* MnFeB<sub>2</sub> (Amm2): r2SCAN+DMFT at 600 K with a fixed double counting magnetic-ion contribution to the states at the poorer edge of the DMFT gap (0 if there is no gap or a wide band sets it) 0.00 %
* AgGa<sub>2</sub>S<sub>3</sub>Cl (Cm): r2SCAN meta-GGA E<sub>f</sub> -0.81 eV/atom
* BaMg<sub>5</sub>Bi<sub>4</sub> (P-3m1): GW (G0W0 from r2SCAN) calculated E<sub>g</sub>^dir 0.92 eV, Z(VBM) 0.77, quasiparticle weight at the conduction band minimum 0.77
* matlockite-type strontium chloride fluoride (P4/nmm): rVV10 elastic stiffness constant C<sub>33</sub> 79.1 GPa, elastic stiffness constant C<sub>44</sub> 27.7 GPa, elastic stiffness constant C<sub>66</sub> 30.8 GPa [experiment: C33 = 76.8 GPa (ultrasonic and Brillouin scattering), C44 = 28.7 GPa (ultrasonic and Brillouin scattering), C66 = 31.5 GPa (ultrasonic and Brillouin scattering)]
* Ag<sub>2</sub>BiO<sub>3</sub> (Pnn2), V<sub>Ag</sub> center, Wyckoff position 4c at (0.03, 0.25, 0): r2SCAN with HSE06 band edges ε(0/1-) − E<sub>v</sub> 0.04 eV, E<sub>c</sub> − ε(0/1-) 1.55 eV
* Ba<sub>2</sub>Au<sub>4</sub>GeSb<sub>3</sub> (P-4m2): r2SCAN+rVV10 barium 5p occupation number per atom 6.0, Ba 5p-band center vs. E<sub>F</sub> (occupied states) -13.79 eV, gold 5d occupation number per atom 9.7, Au 5d-band center vs. E<sub>F</sub> (occupied states) -4.99 eV, germanium 4s occupation number per atom 1.8, Ge 4s-band center vs. E<sub>F</sub> (occupied states) -8.07 eV
* HfZr<sub>2</sub>SSe<sub>5</sub> (P3m1), As<sub>Se</sub> center (site 3 of 5), substituted fraction x = 1/20: r2SCAN+D3(BJ) (remark: doubtful) substitution energy E<sub>sub</sub> 2.29 eV
* Sb substituting for Si at the NiSi(010)/Si(001) interface, 1.69×10¹⁴/cm²: HSE06 hybrid DFT (remark: an idealized interface; the same calculation in r2SCAN failed its lab check) ΔSBH for electrons (doped − undoped) -0.26 eV